According to r2SCAN, MgZr2Rh3 [P4/mmm, #123] has a formation energy from the elements of -0.82 eV atom⁻¹.
At the PET-OMAD-S (machine-learned potential) level, Pb4CdSTe4 [R3m, #160] shows a formation energy from the elements of -0.38 eV atom⁻¹.
At the HSE06 level, CaRhSiN [P4/nmm, #129] shows a formation energy from the elements of -1.16 eV atom⁻¹.
At the r2SCAN level, Sc3Pt2Si3 [Cmcm, #63] shows a formation energy from the elements of -1.16 eV atom⁻¹.
According to r2SCAN, baddeleyite-type HfO2 has a formation energy from the elements of -3.84 eV atom⁻¹. In experiments on it, the formation enthalpy is -1145 kJ/mol (298 K, Barin thermochemical tables).
According to r2SCAN+rVV10, SrGdAuTe2Se [Cmcm, #63] has a formation energy from the elements of -1.47 eV atom⁻¹.
At the r2SCAN+rVV10 level, PbY3Mn4Te20 [Pmm2, #25] shows a formation energy from the elements of -0.61 eV atom⁻¹.
At the r2SCAN level, orthorhombic Cr3C2 (no spin) shows a formation energy from the elements of 0.03 eV atom⁻¹. Experimentally, Cr3C2 (Pnma) has a formation enthalpy of -81.1 kJ/mol (298 K, adiabatic oxygen combustion calorimetry).
At the r2SCAN level, Na2Zn3Cl8 [R-3m, #166] shows a formation energy from the elements of -1.57 eV atom⁻¹.
At the HSE06 level, MgHfPd2 [Fm-3m, #225] shows a formation energy from the elements of -0.82 eV atom⁻¹.
At the r2SCAN level, Zr3TiN [Pm-3m, #221] shows a formation energy from the elements of -0.78 eV atom⁻¹.
According to HSE06, AuSn [Cmcm, #63] (remark: doubtful: it includes the strain energy of another functional's geometry) has a formation energy from the elements of -0.08 eV atom⁻¹. Experiment gives AuSn (hexagonal, P63/mmc) a formation enthalpy of -30.5 kJ/mol (298 K).
At the r2SCAN level, Ra3La(BO3)3 [R-3, #148] shows a formation energy from the elements of -3.06 eV atom⁻¹.
According to PET-OMat-S (machine-learned potential), MgNi2 [Pnma, #62] has a formation energy from the elements of -0.08 eV atom⁻¹. Experimentally, MgNi2 (P63/mmc) has a formation enthalpy of -0.191 eV per atom (by calorimetry).
At the r2SCAN+U level, perovskite YCrO3 shows a formation energy from the elements of -3.23 eV atom⁻¹.
At the r2SCAN level, spinel Dy2MgS4 shows a formation energy from the elements of -2.19 eV atom⁻¹.
At the r2SCAN+U level, Ba2MnMoO6 [R-3m, #166] shows a formation energy from the elements of -2.61 eV atom⁻¹.
According to r2SCAN+rVV10, a random substitutional alloy of GeSeS [Fdd2, #43] has a formation energy from the elements of -0.34 eV atom⁻¹.
At the revTPSS level, Pd3Ag2Pb [Cmmm] (remark: doubtful: it includes the strain energy of another functional's geometry) shows a formation energy from the elements of -0.16 eV atom⁻¹.
According to r2SCAN, Sr2Au4In2Ga [I4/mmm] has a formation energy from the elements of -0.54 eV atom⁻¹.
At the r2SCAN level, Nb4SiC3 [P63/mmc, #194] shows a formation energy from the elements of -0.61 eV atom⁻¹.
At the r2SCAN level, La4Te3 [Cmmm] shows a formation energy from the elements of -1.47 eV atom⁻¹.
According to r2SCAN+rVV10, C22H30MgN4O12 [P-1, #2] has a formation energy from the elements of -0.55 eV atom⁻¹.
At the r2SCAN level, SrMg5Ge3 [Pnma, #62] shows a formation energy from the elements of -0.44 eV atom⁻¹.
At the r2SCAN+U+rVV10 level, AgMoCl6 [P-1, #2] shows a formation energy from the elements of -0.84 eV atom⁻¹.
At the r2SCAN level, MoPt3 [Pm-3m, #221] shows a formation energy from the elements of -0.17 eV atom⁻¹.
At the vdW-DF2 level, Bi2MnAlO6 [P4/mmm] (remark: doubtful: it includes the strain energy of another functional's geometry) shows a formation energy from the elements of -1.83 eV atom⁻¹.
According to PBE, Hf2InC MAX phase [P63/mmc, #194] has a formation energy from the elements of -0.70 eV atom⁻¹.
At the r2SCAN level, Sr2AuGa3Ge4 [P-4m2] shows a formation energy from the elements of -0.39 eV atom⁻¹.
According to r2SCAN+U, Li2Mn3CrO8 [C2/m, #12] has a formation energy from the elements of -2.15 eV atom⁻¹.
At the r2SCAN level, Al5N2P2Sb [I-4m2, #119] shows a formation energy from the elements of -0.63 eV atom⁻¹.
At the r2SCAN+U level, antifluorite Na2O (no spin) shows a formation energy from the elements of -1.41 eV atom⁻¹. In the lab, Na2O (Fm-3m) shows a formation enthalpy of -100 kcal/mol, or -1.45 eV/atom (298 K).